Computed values

Formula; Space group; Case; Theory; Remark; Result; expt.
CuInO(PO₄); Pnma; -; r²SCAN; -; "largest magnetic moment from the spin density integrated over an atomic sphere 0.67 μB; stabilization energy of the best altermagnetic state over the best competing magnetic state -0.4 meV per magnetic atom"; -
SrPd2O4; I41/a; -; r²SCAN; -; "mean-field ordering temperature 535 K; Curie–Weiss temperature 535 K; magnon band width 443 meV"; -
Al2O3; Pnnm; -; r²SCAN; -; "electric field gradient Vzz at Al -3.07 ×10²¹ V/m²; (Vxx − Vyy)/Vzz at the Al site 0.40; absolute value of eQV_zz/h at the aluminum nucleus 10.9 MHz; highest Al NQR frequency 3.17 MHz"; Al2O3 (C2/m): quadrupole coupling = 6.4 MHz (for Al, for ²⁷Al at the tetrahedral site, the larger of two, by nuclear magnetic resonance, on a mixture with corundum)
BaAuP; Cmcm; -; r2SCAN+rVV10; -; "solar-weighted absorptance of an optically thick sample 65 %; daylight transmission at 10 nm thickness 42 %; width of the hyperbolic region 0.00 eV; average interband dielectric loss factor ε″ over the 800–2500 nm band 4.2"; -
ZnNiFeO(PO₄)₂; Pnma; -; HSE; -; "largest magnitude of the magnetisation integrated over one Fe-centred atomic sphere 3.87 μB; largest magnitude of the magnetisation integrated over one Ni-centred atomic sphere 1.30 μB; largest magnitude of the magnetisation integrated over one O-centred atomic sphere 0.12 μB"; -
Pd₄Cu₂Zn₃; P3̄m1; -; r²SCAN; -; "palladium 4d density of states at the Fermi energy per eV per palladium atom 0.15; copper 3d density of states at the Fermi energy per eV per copper atom 0.13; zinc 3d density of states at the Fermi energy per eV per zinc atom 0.007"; -
Pd₄Te; P4̄2₁c; -; GGA-PBEsol; -; formation energy from the elements -0.18 eV per atom; -
YZr; Pbcm; -; r²SCAN; -; formation energy from the elements 0.06 eV per atom; -
La₂Te₂S; R3̄m; +1.5% equibiaxial strain in (0001); r2SCAN+D4; -; calculated band gap Eg 1.46 eV; -
NiTlTe; C2/m; -; r²SCAN; -; atomic volume 25.0 A^3/atom; -
Sr₂Ni₃AgAs₄; P4̄m2; -; r²SCAN; -; ρ × λ (worst axis) 34.9 ×10⁻¹⁶ Ω m²; -
La₂RuPd; P4/mmm; -; rSCAN; -; calculated band gap Eg 0.00 eV; -
Mo₂Si; I4/mcm; -; r²SCAN; -; "average Bader volume per Mo atom 15.0 Å3; average Bader volume per Si atom 13.2 Å3"; -
Fe₆BeGa; I4₁/amd; -; GGA-PBEsol; -; "largest site-resolved magnetic moment 2.16 μB; μ0M 1.59 T; Fermi-level spin polarization magnitude 3 %; energy of the lowest non-ferromagnetic order relative to the ferromagnetic state 19 meV per magnetic atom"; -
Cu₂HgZrS₂Te₂; C2; -1.5% axial strain in the [001] direction; GGA-PBEsol; -; atomic volume 24.6 A^3/atom; -
Li2Mn3O7; P-1; -; r2SCAN+U; -; "electron effective mass me* at 16° to [110] 1.6 m0; electron effective mass me* at 18° to [101] 1.8 m0; electron effective mass me* at 17° to [11̄1̄] 2.4 m0"; -
Ba2MgInZn2Ga4; C222; -; r²SCAN; doubtful; electronic density of states near the Fermi level (within about 0.2 eV) 0.398 states/eV per atom; -
Ag5Al2; C2/c; -; PET-OMAD-S (machine-learned potential); -; "VRH shear modulus G 35.89 GPa; Hill Young's modulus EH 97.04 GPa; Poisson's ratio (Voigt–Reuss–Hill average) 0.352; polycrystalline longitudinal elastic wave velocity vl 4.248 km s⁻¹; transverse sound velocity vt of the polycrystalline aggregate 2.030 km s⁻¹; Debye temperature from elastic wave velocities 268.8 K"; -
CrSnF₄; C2/c; -; r2SCAN+U; -; "rms vibrational amplitude of Cr in the a direction at 298 K 0.118 Å; u_rms(Cr) along b at 298 K 0.102 Å; u_rms,∥c(Cr, 298 K) 0.091 Å; rms vibrational amplitude of Sn in the a direction at 298 K 0.147 Å; u_rms(Sn) along b at 298 K 0.105 Å; u_rms,∥c(Sn, 298 K) 0.119 Å"; -
Sr₂TaN₃; Cmc2₁; V_N, 8b site (0.14, 0.2, 0.53), under growth conditions most favorable to the defect; r2SCAN with HSE06 band edges; further charges may be stable; "defect formation energy of the +2 charge state for EF at the valence band edge -1.87 eV; defect formation energy of the +1 charge state for EF at the valence band edge -1.35 eV; defect formation energy of the -1 charge state for EF at the valence band edge 4.68 eV"; -
MnO(100) covered by CdZnTe₂(001) [zincblende (100)]; -; -; r2SCAN+rVV10 with HSE06 band edges; -; "VBM of the film relative to the substrate 0.86 eV; CBM of the film relative to the substrate -0.62 eV"; -
TiIrGe; P6̄m2; -; r²SCAN; -; formation energy from the elements -0.75 eV per atom; -
In₂Te₂Se; Cc; -; r2SCAN+rVV10 and r2SCAN; -; "main Raman peak position 115 cm-1; percentage of the total Raman spectral area in the strongest line 47; scattering efficiency of the most intense Raman band 13000 ×10⁻⁹ per cm per sr; total Raman scattering efficiency S 28000 ×10⁻⁹ per cm per sr; directionally averaged high-frequency permittivity 8.08"; -
La₃Pt₄Si₂; C2/m; -; r²SCAN; -; "ε2^inter(3 eV) 11; ε2^inter(5 eV) 8.2"; -
NaMo₂O₂Cl₆; C2/m; -; r2SCAN+U+rVV10; -; "average partial charge on sodium by Bader partitioning 0.90 e; average partial charge on molybdenum by Bader partitioning 2.27 e; average partial charge on oxygen by Bader partitioning -1.01 e; average partial charge on chlorine by Bader partitioning -0.57 e"; -
Sn₃BiSbSe₆; P312; -; r²SCAN; doubtful: the cell and its end members may not have kept one structure; E_mix (ref. Sn₃Sb₂Se₆ and Sn₃Bi₂Se₆, both P3̄1m) 0.915 meV per atom; -
Mg₃Ta₂O₈; C2/c; electrons in the conduction band; HSE06 + spin-orbit coupling; The electrons are so heavy that they may hop rather than move in bands, which the calculation assumes; "S at carrier concentration 1e+18 cm⁻³ and T = 300 K -756 μV K⁻¹; S at carrier concentration 1e+19 cm⁻³ and T = 300 K -558 μV K⁻¹; S at carrier concentration 1e+20 cm⁻³ and T = 300 K -360 μV K⁻¹; S at carrier concentration 1e+21 cm⁻³ and T = 300 K -163 μV K⁻¹"; -
C₁₄H₂₄Cu₂O₂₂; P1̄; -; r2SCAN+rVV10; -; "energy above the convex hull 133 meV per atom; cohesive energy (E_coh) 4.61 eV per atom; theoretical density 2.21 g/cm^3"; -
MoRu₃Ga₂; P4/mmm; -; r²SCAN; -; "real part of the dielectric function at 633 nm 11; imaginary part of the relative permittivity at 633 nm 26"; -
CsMnBr₂Cl; P4/mmm; -; r2SCAN+U+rVV10; -; "antiferromagnetic ordering temperature 72 K; mean-field ordering temperature 107 K; Curie–Weiss temperature -145 K; magnon band width 11 meV; spin-wave velocity along the fastest direction 5.4 km s⁻¹"; -
Bi₃W₂SbO₁₂; P1; -; r²SCAN; signs depend on the cell's orientation; "ionic contribution to the Pockels coefficient r22 -12.8 pm/V; ionic contribution to the Pockels coefficient r12 -11.0 pm/V; ionic contribution to the Pockels coefficient r43 -9.24 pm/V; ionic contribution to the Pockels coefficient r32 -8.96 pm/V; ionic contribution to the Pockels coefficient r61 -8.68 pm/V; ionic contribution to the Pockels coefficient r33 5.31 pm/V"; -
Sr₂Au₇Sn; P4̄m2; -; r²SCAN; -; "volume-normalized absorption cross section of a small nanosphere in water (400–700 nm) 30 μm²/μm³; volume-normalized absorption cross section of a small nanosphere in water (700–1350 nm) 4.9 μm²/μm³"; -